Calculated properties

Q: What does DFT (r2SCAN) give for cubic Mg16TaAl12 in I-43m?
A: The energy above hull (E_hull) is 69 meV atom⁻¹, the cohesive energy E_c is 2.70 eV atom⁻¹, the DOS at the Fermi level is 0.47 per eV per atom, the bare electronic specific heat coefficient γ is 31.9 mJ/(mol K²), the theoretical density is 2.66 g/cm3 and the energy of formation including the spin-orbit interaction is 0.004 eV atom⁻¹.

Task: estimate the DFT (r2SCAN) result for orthorhombic KCu2NbS4 in Ama2.
Answer: vib. entropy (50 K) 41.6 J/(mol K), vib. entropy (100 K) 103.2 J/(mol K), vib. entropy (200 K) 200.8 J/(mol K), vib. entropy (298 K) 269.6 J/(mol K), vib. entropy (600 K) 402.4 J/(mol K) and vib. entropy (1000 K) 502.4 J/(mol K)

Task: estimate the DFT (LDA) result for cubic Hf2MoAg in Fm-3m.
Answer: lowest zone-centre optic mode frequency (negative when imaginary) 141.6 1/cm, coefficient of linear expansion at 300 K averaged over the three principal axes 7.706 ppm/K, thermodynamic Grüneisen parameter γ_th at 300 K 1.706, isobaric heat capacity C_p at T = 300 K 99.20 J/(mol K) and third-law entropy at 298.15 K 154.04 J/(mol K)

Q: What does PBEsol+DMFT give for tetragonal Hf2CoCu in P4/mmm?
A: The electronic specific-heat coefficient γ is 11.476 mJ/(mol K²).

Q: What does DFT (r2SCAN) give for tetragonal Sr2Rh3ZnGa4 in P-4m2?
A: The energy above hull (E_hull) is 82 meV atom⁻¹, the cohesive energy E_c is 3.88 eV atom⁻¹, the DOS at the Fermi level is 0.51 per eV per atom, the bare electronic specific heat coefficient γ is 11.9 mJ/(mol K²) and the theoretical density is 7.14 g/cm3.

Task: estimate the PBEsol+DMFT result for tetragonal LaCoGe3 in I4mm.
Answer: electronic specific-heat coefficient γ 4.980 mJ/(mol K²)
Experimentally, it has a Sommerfeld coefficient of 4.4 mJ/(mol K²).

Q: What does DFT (r2SCAN) give for orthorhombic GdOs2B2 in Fddd?
A: The energy above hull (E_hull) is 0.0 meV atom⁻¹, the cohesive energy E_c is 7.04 eV atom⁻¹, the DOS at the Fermi level is 0.29 per eV per atom, the bare electronic specific heat coefficient γ is 3.40 mJ/(mol K²), the theoretical density is 12.64 g/cm3 and the energy of formation including the spin-orbit interaction is -0.502 eV atom⁻¹.

Q: What does r²SCAN, harmonic give for cubic Y3AlO in Pm-3m?
A: The upper-to-lower edge frequency ratio of the lowest phonon band gap (r2SCAN, 1 if no gap) is 1.5, the r2SCAN zero-point vibrational energy is 37.0 meV atom⁻¹ and the entropy of lattice vibrations at 298 K at the r2SCAN level is 153.0 J/(mol K).

Task: estimate the DFT (r2SCAN) result for monoclinic Ag5Si2S7 in Cc.
Answer: energy above hull (E_hull) 20 meV atom⁻¹, cohesive energy E_c 3.57 eV atom⁻¹, DOS at the Fermi level 0.71 per eV per atom, bare electronic specific heat coefficient γ 23.5 mJ/(mol K²) and theoretical density 4.54 g/cm3

Task: estimate the PBEsol+DMFT result for hexagonal Zr3PtNiZnAl3 in P-6.
Answer: electronic specific-heat coefficient γ 10.773 mJ/(mol K²)

Task: estimate the PBEsol+DMFT result for tetragonal TaRh in P4/nmm.
Answer: electronic specific-heat coefficient γ 4.260 mJ/(mol K²)

Task: estimate the DFT (r2SCAN) result for orthorhombic Y5RuSi2 in Pbam.
Answer: energy above hull (E_hull) 32 meV atom⁻¹, cohesive energy E_c 5.14 eV atom⁻¹, DOS at the Fermi level 0.71 per eV per atom, bare electronic specific heat coefficient γ 13.44 mJ/(mol K²) and theoretical density 5.07 g/cm3

Task: estimate the DFT (r2SCAN) result for cubic La2ZnIn in Fm-3m.
Answer: energy above hull (E_hull) 32 meV atom⁻¹, cohesive energy E_c 3.41 eV atom⁻¹, DOS at the Fermi level 0.79 per eV per atom, bare electronic specific heat coefficient γ 7.48 mJ/(mol K²) and theoretical density 6.50 g/cm3

Task: estimate the r²SCAN with the coupling to phonons result for tetragonal lanthanum disilicide (LaSi2) in P42/mmc.
Answer: electronic heat capacity coefficient calculated with r2SCAN, after any correction for spin-orbit interaction 5.88 mJ/(mol K²)
In the lab, LaSi2 (ThSi2 type, I41/amd) shows a Sommerfeld coefficient of 6 mJ/(mol K²) (polycrystal).

Q: What does PBEsol+DMFT give for YRhPO in P4/nmm?
A: The electronic specific-heat coefficient γ is 6.884 mJ/(mol K²).

Q: What does DFT (r2SCAN) give for tetragonal Hf4Ru5Sn in P4/mmm?
A: The energy above hull (E_hull) is 55 meV atom⁻¹, the cohesive energy E_c is 6.76 eV atom⁻¹, the DOS at the Fermi level is 0.13 per eV per atom, the bare electronic specific heat coefficient γ is 3.1 mJ/(mol K²), the theoretical density is 13.26 g/cm3 and the energy of formation including the spin-orbit interaction is -0.744 eV atom⁻¹.

Q: What does DFT (r2SCAN) give for cubic Ni2TiAl in Fm-3m?
A: The C_p(300 K) is 94.8 J/(mol K), the gravimetric heat capacity (T = 300 K) is 0.494 J/(g K) and the electronic heat capacity is 2.4 J/(mol K).

Task: estimate the a learned potential, quasi-harmonic to first order, at constant pressure, without any electrons' part, on a structure that the potential relaxed and DFT didn't result for PON in I-43m.
Answer: C_p at 300 K (MLIP) 40.5 J/(mol K)

Q: What does PET-OMAD-S (machine-learned potential) give for cubic YSc3P4 in Pm-3m?
A: The coefficient of linear expansion at 300 K averaged over the three principal axes is 7.368 ppm/K, the thermodynamic Grüneisen parameter γ_th at 300 K is 1.117, the isobaric heat capacity C_p at T = 300 K is 180.40 J/(mol K) and the third-law entropy at 298.15 K is 202.16 J/(mol K).

Q: What does DFT (PBEsol) give for cubic Hf2MoCu in Fm-3m?
A: The lowest zone-centre optic mode frequency (negative when imaginary) is 145.6 1/cm, the coefficient of linear expansion at 300 K averaged over the three principal axes is 8.002 ppm/K, the thermodynamic Grüneisen parameter γ_th at 300 K is 1.623, the isobaric heat capacity C_p at T = 300 K is 99.04 J/(mol K) and the third-law entropy at 298.15 K is 150.88 J/(mol K).

Q: What does DFT (r2SCAN) give for LaAl8 in I4/mmm?
A: The energy above hull (E_hull) is 154 meV atom⁻¹, the cohesive energy E_c is 3.69 eV atom⁻¹, the DOS at the Fermi level is 0.45 per eV per atom, the bare electronic specific heat coefficient γ is 9.45 mJ/(mol K²) and the theoretical density is 3.47 g/cm3.

Task: estimate the DFT (r2SCAN) result for trigonal Sr3STe2 in P-3m1.
Answer: third-law entropy at 298.15 K 252.66 J/(mol K)

Q: What does r²SCAN+rVV10 give for orthorhombic cesium tetrathioantimonate (Cs3SbS4) in Pnma?
A: The heat capacity C_v at 50 K is 100.8 J/(mol K), the heat capacity C_v at 100 K is 144.8 J/(mol K), the heat capacity C_v at 200 K is 177.6 J/(mol K), the heat capacity C_v at 298 K is 188.0 J/(mol K), the heat capacity C_v at 600 K is 196.8 J/(mol K) and the heat capacity C_v at 1000 K is 198.4 J/(mol K).

Q: What does DFT (r2SCAN) give for tetragonal La2AgSn in P4/mmm?
A: The energy above hull (E_hull) is 91 meV atom⁻¹, the cohesive energy E_c is 4.07 eV atom⁻¹, the DOS at the Fermi level is 0.70 per eV per atom, the bare electronic specific heat coefficient γ is 6.56 mJ/(mol K²), the theoretical density is 7.06 g/cm3 and the energy of formation including the spin-orbit interaction is -0.574 eV atom⁻¹.

Q: What does DFT (r2SCAN) give for tetragonal Y2VO4(PO4) in I-4m2?
A: The vib. entropy (50 K) is 10 J/(mol K), the vib. entropy (100 K) is 47 J/(mol K), the vib. entropy (200 K) is 134 J/(mol K), the vib. entropy (298 K) is 210 J/(mol K), the vib. entropy (600 K) is 378 J/(mol K) and the vib. entropy (1000 K) is 520 J/(mol K).

Q: What does DFT (r2SCAN) give for orthorhombic YPd2Ga in Pnma?
A: The vib. entropy (50 K) is 20.4 J/(mol K), the vib. entropy (100 K) is 60.0 J/(mol K), the vib. entropy (200 K) is 118.4 J/(mol K), the vib. entropy (298 K) is 156.0 J/(mol K), the vib. entropy (600 K) is 224.4 J/(mol K) and the vib. entropy (1000 K) is 274.8 J/(mol K).

Q: What does PBEsol+DMFT give for V2S3 in R-3c?
A: The electronic specific-heat coefficient γ is 6.920 mJ/(mol K²).

Task: estimate the DFT (r2SCAN) result for SmVO4 in I41/a.
Answer: vib. entropy (50 K) 6.6 J/(mol K), vib. entropy (100 K) 28.8 J/(mol K), vib. entropy (200 K) 76.2 J/(mol K), vib. entropy (298 K) 116.4 J/(mol K), vib. entropy (600 K) 204.0 J/(mol K) and vib. entropy (1000 K) 276.6 J/(mol K)

Q: What does DFT (r2SCAN) give for Ba2MgAu in P4/mmm?
A: The energy above hull (E_hull) is 69 meV atom⁻¹, the cohesive energy E_c is 2.69 eV atom⁻¹, the DOS at the Fermi level is 1.09 per eV per atom, the bare electronic specific heat coefficient γ is 10.28 mJ/(mol K²), the theoretical density is 5.65 g/cm3 and the energy of formation including the spin-orbit interaction is -0.388 eV atom⁻¹.

Q: What does PBEsol, quasi-harmonic to first order, at constant pressure, with the electrons' part, if any give for monoclinic CrMnSi2 in P21?
A: The isobaric heat capacity C_p at 300 K (PBEsol) is 87.6 J/(mol K).

Task: estimate the PBEsol+DMFT result for monoclinic Ni3SbI3 in Pm (on the lattice of Zn3SbI3).
Answer: electronic specific-heat coefficient γ 115.85 mJ/(mol K²)

Q: What does DFT (r2SCAN) give for orthorhombic Ni5Cu in Amm2?
A: The energy above hull (E_hull) is 62 meV atom⁻¹, the cohesive energy E_c is 4.46 eV atom⁻¹, the DOS at the Fermi level is 1.26 per eV per atom, the bare electronic specific heat coefficient γ is 17.76 mJ/(mol K²) and the theoretical density is 9.25 g/cm3.